Task: estimate the r2SCAN with HSE06 band edges result for LaSi2 on SiGe(001).
Answer: Schottky barrier to the conduction band 0.95 eV and Schottky barrier to the valence band 0.08 eV

Q: What does r2SCAN+DMFT at 600 K with a fixed double counting give for Hf3V7CrAl (#156) (double counting: fixed, bands: r2scan, kelvin: 600)?
A: The relative DMFT spectral weight of the magnetic ions at the poorer gap edge (taken as 0 for no gap or a gap set by a wide band) is 0.00 %.

Q: What does r2SCAN with HSE06 band edges give for a vacant Cd site in CdBeS2 (#122) (in the growth that favours it most) (remark: further charges may be stable)?
A: The defect formation energy of the +4 charge state for EF at the valence band edge is 0.61 eV, the defect formation energy of the +2 charge state for EF at the valence band edge is 0.79 eV, the defect formation energy of the 0 charge state for EF at the valence band edge is 2.17 eV, the defect formation energy of the -1 charge state for EF at the valence band edge is 3.21 eV and the defect formation energy of the -2 charge state for EF at the valence band edge is 4.62 eV.

Task: estimate the mBEEF result for Pt2AgB (#164).
Answer: DOS within ~0.2 eV of EF 0.244 states/eV per atom and mean magnitude of the group velocity on the Fermi surface 6.885 10⁵ m/s

Task: estimate the r2SCAN+rVV10 result for Pb3SnSe3Te (#38) (remark: doubtful: the gap is so narrow that the bands may be crossed or inverted).
Answer: calculated VBM–CBM gap 0.03 eV

Task: estimate the r2SCAN + SOC result for LiCrV(PO4)2F2 (#1).
Answer: orbital moment μL of Cr for spins parallel to [1 −0.03 0.32] -0.028 μ_B, orbital moment μL of V for spins parallel to [1 −0.03 0.32] -0.018 μ_B, orbital moment μL of Cr for spins parallel to [0.13 1 0.80] -0.028 μ_B and orbital moment μL of V for spins parallel to [0.13 1 0.80] -0.020 μ_B

Task: estimate the r2SCAN+rVV10 result for OsTlOCl4 (#12).
Answer: volume per atom 21.5 Å³/atom

Task: estimate the DFT (r2SCAN) result for Ba3Co(CN)3 (P63/m).
Answer: Fröhlich coupling constant α for electrons 1.84, polaron binding energy for electrons 65 meV, electron polaron effective mass 1.4 m_0, hole–LO-phonon Fröhlich coupling αh 2.49, hole-polaron binding energy Eb 90 meV and polaron-renormalised hole mass 3.2 m_0

Q: What does r2SCAN+rVV10 give for PdCoO2 (0001) deposited on WB2 (0001)?
A: The W_sep is 6.05 J m-2, the shortest distance across the interface is 2.49 Å and the contact potential difference Φ(PdCoO2) − Φ(WB2) is -0.556 eV.

Q: What does r2SCAN+rVV10 give for CH6N2O3 (Pbcn)?
A: The a-axis hole mass mh,a is 2.3 m_0, the mh* (∥ b) is 7.3 m_0 and the c-axis hole effective mass is 22 m_0.

Q: What does DFT (r2SCAN) give for Y8GaGe5 (#82)?
A: The Y–Ge nearest-neighbor distance is 2.89 Å and the Y–Ga nearest-neighbor distance is 2.92 Å.

Task: estimate the DFT (r2SCAN) result for Sc3Se (#62).
Answer: (ρλ)_max (worst transport axis) 209 ×10⁻¹⁶ Ω m²

Q: What does DFT (r2SCAN) give for α-Na2PtO3 (C2/c) (at 600 K)?
A: The cubic anharmonic force as a percentage of the harmonic force at classical thermal displacements is 23, the percentage contribution of four-phonon processes to the scattering of heat-carrying phonons is 16 and the coherences' conductivity κC as a percentage of total lattice thermal conductivity is 11.

Q: What does DFT (r2SCAN) give for Hf4Zr2In3N3 (#15)?
A: The heat of formation is -1.17 eV per atom.

Q: What does r2SCAN+rVV10 give for SrCaMnTe3 (Cmcm)?
A: The Mn–Te nearest-neighbor distance is 2.69 Å, the Ca–Te nearest-neighbor distance is 3.16 Å and the Sr–Te nearest-neighbor distance is 3.39 Å.

Q: What does HSE06+D3 give for Mg3Sn2ZnO6 (#99) (at 1.5 GPa)?
A: The unit-cell parameter a is 3.871 Å, the unit-cell parameter c is 12.22 Å, the density ρ is 4.277 g/cm3, the average nearest-neighbor distance ⟨dNN⟩ is 2.015 Å, the shortest O–neighbor distance in the first coordination shell is 1.936 Å and the longest O–X distance (X = first-shell neighbor) is 2.204 Å.

Task: estimate the DFT (r2SCAN) result for Rh2B (#62).
Answer: electron–phonon coupling constant λ 0.56, relative contribution of the three lowest phonon branches to λ 28 %, superconducting transition temperature 1.9 K, anisotropic superconducting transition temperature 2.0 K, McMillan superconducting critical temperature 2.2 K and critical temperature Tc estimated with the Allen–Dynes equation 2.3 K

Q: What does DFT (r2SCAN) give for Ti2Co3Ni3 (#47)?
A: The average Bader volume per Ti atom is 8.8 Å^3, the average Bader volume per Co atom is 12.2 Å^3 and the average Bader volume per Ni atom is 12.5 Å^3.

Q: What does hybrid DFT (HSE06) give for Mg4SeTe3 (I-42m)?
A: The calculated VBM–CBM gap is 3.10 eV.

Q: What does r2SCAN+rVV10 give for C16H12N2S4 (P-1)?
A: The average electron effective mass is 3.50 m_0.

Q: What does DFT (r2SCAN) give for the (11-20) surface of Co4ZnSi3 (#146)?
A: The E_surf is 2.30 J m-2.

Task: estimate the DFT (r2SCAN) result for YZr3Al8 (#160).
Answer: Y-4d N(EF) per eV per Y atom 0.74, Zr-4d N(EF) per eV per Zr atom 1.07 and Al-3p N(EF) per eV per Al atom 0.052

Task: estimate the r2SCAN+SOC result for the (11-20) surface of Pt2PdGe4 (#166) (9.9 Å film) (remark: doubtful: it includes the strain energy of another functional's geometry).
Answer: E_surf 1.00 J m-2

Task: estimate the vdW-DF-cx result for yttrium aluminum garnet (YAG).
Answer: heat of formation -3.43 eV per atom
Measurements on Y3Al5O12 (Ia-3d) find a formation enthalpy of -7177 kJ/mol, or -3.719 eV/atom (298 K, calorimetry).